DFT results

We ran r2SCAN on La2Pt3ZnSi4 (P-4m2) and found that its magnitude of the Zn quadrupole coupling constant is 11.4 MHz and its maximum zinc nuclear quadrupole resonance (NQR) frequency is 3.43 MHz.
We ran r2SCAN on Zr3CuZn3 (Imm2, #44) and found that its shortest Cu–Zn bond length is 2.41 Å, its smallest zinc–zinc separation d_min is 2.50 Å, its shortest Zr–Cu bond length is 2.85 Å and its shortest Zr–Zn bond length is 2.85 Å.
We ran r2SCAN on Li5TaO5 (C2/m, #12) and found that its hole eff. mass (26° from ab-plane normal) is 1.4 m₀, its hole effective mass along b is 1.5 m₀ and its hole band mass in a direction inclined at 26° to [100] is 12 m₀.
We ran r2SCAN on CoCr2Te4 (C2/m, #12) and found that its DOS at the Fermi level is 0.31 per eV per atom.
We ran r2SCAN on Mg15Hf (P-6m2, #187) and found that its width of the hyperbolic region is 0.00 eV and its mean interband ε″ (800–2500 nm) is 82.
We ran optB88-vdW on ZrGe (P6_3/mmc, #194) and found that its formation energy from the elements is -0.61 eV/atom.
We ran r2SCAN+U on RbMn(CO3)2 (P-1, #2) and found that its hole effective mass at 15° from [110] is 6.2 m₀ and its hole band mass in a direction inclined at 14° to [100] is 15 m₀.
We ran r2SCAN+rVV10 on Ag2PTeSe4 (P1, #1) and found that its DOS at the Fermi level is 0.11 per eV per atom.
When CoNiB (Fdd2, #43) is calculated with r2SCAN, the mean atoms-in-molecules (AIM) charge on Co is 0.10 e, the mean atoms-in-molecules (AIM) charge on Ni is 0.14 e and the mean atoms-in-molecules (AIM) charge on B is -0.24 e.
When Nb6AlSnC2 (Fm-3m, #225) is calculated with HISS, the calculated band-gap energy is 0.00 eV.
When Y2ZnAl3 (Fmmm) is calculated with r2SCAN, the plasma frequency ωp is 4.17 eV, the root-mean-square Fermi velocity is 5.67 ×10⁵ m/s, the resistivity–mean free path product (ρλ) is 17.1 ×10⁻¹⁶ Ω m², the minimum plasma energy ħω_p is 4.02 eV, the largest intraband plasma frequency is 4.41 eV and the resistivity scaling figure of merit ρλ for the best axis is 15.5 ×10⁻¹⁶ Ω m².
We ran r2SCAN on GaAl5N6 (P31m, #157) and found that its bulk elastic modulus is 210 GPa.
When AgAu3In4O8 (R-3m, #166) is calculated with GW (G₀W₀@r2SCAN), the calculated band-gap energy is 1.44 eV.
When MgCdZn2O4 (P-42m, #111) is calculated with r2SCAN (remark: without LO-TO splitting), the maximum zone-center phonon frequency (no LO-TO splitting) is 530 cm^-1.
We ran r2SCAN on the (201) facet of Ca3IrZn2 (Pnma, #62) and found that its surface formation energy is 0.65 J/m2.
When V on Ta's site in Ba5Ta4O15 (P-3m1) (site 2c at 0 0 0.31) is calculated with r2SCAN with HSE06 band edges, the trap depth Ec − Et (3+/2+) is 3.78 eV, the trap level Et − Ev (2+/0) is 0.88 eV, the trap depth Ec − Et (2+/0) is 3.65 eV, the trap level Et − Ev (0/−) is 3.79 eV and the trap depth Ec − Et (0/−) is 0.74 eV.
When Ag3In (P-6m2, #187) is calculated with GAM, the cell volume per atom is 20.6 Å^3/atom. In the lab, Ag3In (Pm-3m) shows a volume of 17.79 Å³/atom (diffraction).
We ran r2SCAN on SrMo2O6 (R-3) and found that its formation energy from the elements is -2.37 eV/atom.
When Ta2WAu (Ama2, #40) is calculated with optB86b-vdW, the calculated band-gap energy is 0.00 eV.
We ran r2SCAN on La2Ir5B4 (Fmmm, #69) (remark: metallic, and in good metals electrons carry most of the heat) and found that its Pugh's ratio B/G is 1.82, its longitudinal sound velocity is 5.32 km s⁻¹, its sound velocity vT (shear mode) is 2.99 km s⁻¹, its mean acoustic wave velocity is 3.33 km s⁻¹, its Debye temperature is 407 K and its minimum lattice thermal conductivity is 1.1 W/(m·K).
When Al5PAs4 (I-4m2) is calculated with r2SCAN, the hole conductivity effective mass (directional harmonic mean) is 0.287 m₀.
We ran r2SCAN on the (11-20) facet of Fe3Al13 (R3c, #161) (outermost layer a half-occupied layer of Al, subsurface 2 Al) and found that its surface formation energy is 1.51 J/m2.
When Sr3Ga4O9 (P-1, #2) is calculated with strained cells' stresses (r2SCAN), the input longitudinal modulus for the AMSET calculation is 124 GPa.
We ran r2SCAN on Ti3Rh4Cu (R-3m) and found that its formation energy from the elements is -0.75 eV/atom.